Calculated properties

## TaMo3 (P4/mmm)
PET-OMat-S (machine-learned potential) results
volume: 16.3 A^3/atom

## TlPbLaCl6 (P-6, no. 174)
r2SCAN+rVV10 results
E_form: -2.05 eV atom⁻¹

## ScInN2 (P3m1, no. 156)
DFT (PBEsol) results
n_avg (long-wavelength limit, mean over directions): 2.635

## alpha-vanadium pentoxide
r2SCAN+rVV10 results
remark: without LO-TO splitting
top zone-centre optical mode: 1036 cm^-1
experimental value: highest zone-centre phonon 996 cm⁻¹ (layered V2O5 (PDF 41-1426), powder, operando Raman spectroscopy)

## vacancy-ordered double perovskite cesium hexachloroplumbate(IV), under uniaxial strain of +2.25% in the [111] direction
PBE+D3(BJ) results
calculated bandgap: 1.44 eV

## alpha-tantalum, (001) biaxial strain, ε = +1.5%
DFT (PBEsol) results
ρc (phonon-limited, 300 K): 12.76 micro-ohm cm
electron mean free path at 300 K: 3.505 nm
experimental value: unstrained Ta (Im-3m): resistivity 13.5 μΩ cm (298 K)

## La3HgN (Pm-3m)
r2SCAN meta-GGA results
modulus of rigidity: 37 GPa
Young's modulus E: 95 GPa

## TaWS4 (Pmma, no. 51)
r2SCAN+rVV10 results
mass per unit volume: 7.24 g/cm³
decomposition energy (negative if stable): 13 meV per atom
atomisation energy per atom: 5.89 eV atom⁻¹
density of states at the Fermi level: 0.35 per eV per atom

## AlB2-type titanium diboride, 5 GPa
DFT (PBEsol) results
dilatation ΔV/V: -1.824 %

## CaZn2Sb2 (P-3m1)
DFT-LDA results
mean density of states in a window of roughly ±0.2 eV centred on EF: 0.033 states/eV per atom

## YNi4As2 (P42/mnm)
r2SCAN+rVV10 results
volume: 13.7 A^3/atom

## Mg13Zn5Te6O36 (P1, no. 1)
r2SCAN meta-GGA results
electron DOS mass: 0.39 m0
minimum directional electron effective mass: 0.39 m0
m*e along the heaviest axis: 0.41 m0
splitting between the lowest and next conduction bands at the conduction band minimum: 1.23 eV
hole DOS mass: 5.21 m0
mh* along the lightest direction: 3.34 m0

## FeCoPtNi (Pmmm, no. 47)
DFT-LDA results
E_form: -0.11 eV atom⁻¹

## NaBi3O4Br2 (Amm2, no. 38)
G0W0 with spin-orbit coupling results
calculated bandgap: 3.28 eV

## rock-salt calcium selenide (Fm-3m, no. 225), under uniaxial strain of +3% in the [001] direction
WC results
calculated bandgap: 1.92 eV
experimental value: unstrained CaSe (NaCl type, Fm-3m): band gap 3.85 eV (single crystal, 2 K, indirect, X conduction band to Gamma valence band)

## LaTiSbO6 (P312, no. 149)
r2SCAN meta-GGA results
mass per unit volume: 5.48 g/cm³
decomposition energy (negative if stable): 8 meV per atom
atomisation energy per atom: 5.98 eV atom⁻¹

## rubidium aluminate (Fd-3m, no. 227)
HSE06 hybrid DFT results
total magnetic moment per atom: 0.00 μB per atom

## Ca2Ag2I (R-3m)
r2SCAN+rVV10 results
total magnetic moment per atom: 0.00 μB per atom

## W2MoN3 (P-6m2, no. 187)
DFT (PBEsol) results
lowest ω_opt(Γ) (< 0 if imaginary): 85.01 cm^-1

## body-centered tetragonal indium, 1.5 GPa
DFT (PBEsol) results
phonon resistivity ρph perpendicular to c at T = 300 K: 6.264 micro-ohm cm
ρc (phonon-limited, 300 K): 6.825 micro-ohm cm
electron-phonon coupling constant λ: 0.814
electron mean free path at 300 K: 10.91 nm
experimental value: In (I4/mmm) at ambient pressure: resistivity 8.33 μΩ cm (in the basal plane, 298 K), electron–phonon coupling constant 0.805 (inversion of superconducting tunnelling spectra); In (tetragonal, I4/mmm) at ambient pressure: resistivity 8 μΩ cm (single crystal, along c, 298 K)

## Tl3SeI (R-3)
r2SCAN+rVV10 results
calculated bandgap: 1.19 eV

## NbVO5 (Cmcm)
r2SCAN+rVV10 results
exfoliation energy: 22.2 meV/Å²

## Na2UTcO6 (P2_1/c, no. 14)
r2SCAN+U results
calculated minimum direct band gap: 0.93 eV

## Ca2Zr3S8 (R-3m, no. 166)
r2SCAN meta-GGA results
mass per unit volume: 3.19 g/cm³
decomposition energy (negative if stable): 8 meV per atom
atomisation energy per atom: 5.44 eV atom⁻¹

## vacancy-ordered double perovskite rubidium hexachloroplatinate, cell parameters taken from Cs2PtCl6
r2SCAN meta-GGA results
mean nearest-neighbor separation: 2.633 angstrom
average nearest-neighbor distance at the 12-coordinate Rb site: 3.655 angstrom

## TbPt2Zn (Fm-3m, no. 225)
DFT (PBE) results
volume: 18.4 A^3/atom

## chalcopyrite TlCuTe2
r2SCAN+rVV10 results
mass per unit volume: 7.04 g/cm³
decomposition energy (negative if stable): 44 meV per atom
atomisation energy per atom: 3.01 eV atom⁻¹
density of states at the Fermi level: 0.05 per eV per atom

## nickel monoboride (Cmcm, no. 63), +3% equibiaxial strain in (001), other strain components zero
DFT (PBEsol) results
mean density of states in a window of roughly ±0.2 eV centred on EF: 0.316 states/eV per atom
⟨vF⟩: 4.260 10⁵ m/s
Drude plasma energy ħω_p averaged over directions: 4.733 eV
direction-averaged ρλ: 11.20 10⁻¹⁶ Ω m²
elastic strain energy: 26.52 meV per atom
mean in-plane normal stress in the tension-positive convention: 16.78 GPa

## NiOsAl2 (Fm-3m, no. 225)
r2SCAN meta-GGA results
mass per unit volume: 9.91 g/cm³
decomposition energy (negative if stable): 0 meV per atom
atomisation energy per atom: 5.56 eV atom⁻¹
density of states at the Fermi level: 0.46 per eV per atom

## MgZnO2 (P4/mmm)
HSE06@PBE results
calculated bandgap: 3.50 eV
experimental value: Mg0.5Zn0.5O (alloy): band gap 4.5 eV (film, metastable solid solution)

## NbTcB2 (Amm2, no. 38)
r2SCAN meta-GGA results
total magnetic moment per atom: 0.00 μB per atom

## Sr3BiCrO3 (P63/m)
r2SCAN meta-GGA results
total magnetic moment per atom: 0.00 μB per atom